{"formula": "hexagonal bismuth telluride iodide", "sg": "P6₃mc", "xc": "r2SCAN shifted to the HSE06 gap + SOC", "n(0)": 3.79, "electronic dielectric constant": 14.4, "n at 589 nm": 4.09, "birefringence in the long-wavelength limit": 0.632, "double refraction for 589 nm light": 0.208, "direct optical absorption onset E_onset at 1 μm⁻¹ [eV]": 0.57, "experiment": "BiTeI (P3m1): electronic permittivity 19 (in the basal plane)"}
{"formula": "tetragonal Al₄Ca₂NiSi₂", "sg": "I4/mmm", "xc": "DFT-r2SCAN", "electric field gradient (EFG) Vzz at calcium nuclei [×10²¹ V/m²]": 0.92, "EFG asymmetry (Ca)": 0.00, "Ca quadrupolar coupling constant CQ (absolute value) [MHz]": 0.904, "maximum calcium nuclear quadrupole resonance (NQR) frequency [MHz]": 0.194, "electric field gradient (EFG) Vzz at nickel nuclei [×10²¹ V/m²]": -0.01, "electric field gradient (EFG) Vzz at aluminum nuclei [×10²¹ V/m²]": 2.88}
{"formula": "Hf2ZrS2Se2Te2", "sg": "C2/m", "xc": "rev-vdW-DF2", "electronic density of states near the Fermi level (within about 0.4 eV) [states/eV per atom]": 0.200, "alloy formation enthalpy from the C2/m parent compounds Hf₃S₂Se₂Te₂ and Zr₃S₂Se₂Te₂ [meV/atom]": -11.15}
{"formula": "monoclinic AgBaMg₁₁", "sg": "C2/m", "xc": "DFT-r2SCAN", "computed energy gap [eV]": 0.00}
{"formula": "trigonal F₆GaLiPd", "sg": "P-31c", "xc": "DFT-r2SCAN", "root mean square atomic displacement (Li, ∥ c, 298 K) [Å]": 0.140, "√⟨u_⊥c²⟩ of Li at 298 K [Å]": 0.107, "root mean square atomic displacement (Pd, ∥ c, 298 K) [Å]": 0.073, "√⟨u_⊥c²⟩ of Pd at 298 K [Å]": 0.077, "root mean square atomic displacement (Ga, ∥ c, 298 K) [Å]": 0.082, "√⟨u_⊥c²⟩ of Ga at 298 K [Å]": 0.075}
{"formula": "Al6Se5S", "sg": "P3m1", "case": "at 1.5 GPa", "xc": "HSE06+D3", "computed energy gap [eV]": 1.80}
{"formula": "tetragonal Ag₂NbO₄Tl", "sg": "I-42m", "xc": "SCAN", "remark": "doubtful: it relaxed to a cell whose proportions differ from the given one's by over 8%", "electron effective mass [m_e]": 0.65}
{"formula": "orthorhombic O₇WY₃", "sg": "C222₁", "case": "(1 1 0) surface, terminated by a half-occupied layer of O over 3 O, from the bulk band edges", "xc": "r2SCAN+U", "CBM depth below vacuum [eV]": 3.31}
{"formula": "orthorhombic Nb₄Ni₃Pt", "sg": "Fmm2", "xc": "PET-OMat-S (machine-learned potential)", "highest Gamma-point phonon wavenumber of the calculated cell [cm-1]": 259.4}
{"formula": "AlAsO4", "sg": "I-4", "xc": "DFT-r2SCAN", "n (E ⊥ c)": 1.513, "nc": 1.520, "experiment": "AlAsO4 (alarsite, P3121): refractive index 1.596 (at 589 nm, in the basal plane); AlAsO4 (alloy, P42/mnm): refractive index 1.95 (at 589 nm, along c)"}
{"formula": "orthorhombic calcium orthostannate", "sg": "Pbam", "case": "-1.5% biaxial strain parallel to (001)", "xc": "DFT-r2SCAN", "remark": "without LO-TO splitting", "highest-frequency Γ mode without LO–TO splitting [cm-1]": 638}
{"formula": "monoclinic Ba₈Bi₄O₁₇", "sg": "Cm", "xc": "DFT-r2SCAN", "m* of holes at 2° from the c-axis [m_e]": 0.78, "hole eff. mass (b direction) [m_e]": 1.3, "hole effective mass mh* at 2° from the (100) normal [m_e]": 9.9}
{"formula": "Ni8Ge2B3", "sg": "Pmmn", "xc": "DFT-PBEsol", "electrical resistivity at 300 K [μΩ-cm]": 22.0}
{"formula": "rhombohedral Mg₃NiSb", "sg": "R3m", "xc": "r2SCAN+rVV10", "V/N [A^3/atom]": 21.3}
{"formula": "triclinic C₂₂H₂₉BO₄", "sg": "P1", "xc": "r2SCAN+rVV10 shifted to the HSE06 gap", "refractive index at 589 nm for light polarized at 34° to b": 1.57, "n (λ = 589 nm, E nearly ⊥ bc)": 1.74, "RI at 589 nm (54° from the c axis)": 1.87}
{"formula": "MoRuAl", "sg": "P-6m2", "xc": "OFR2", "E_form [eV/atom]": -0.13}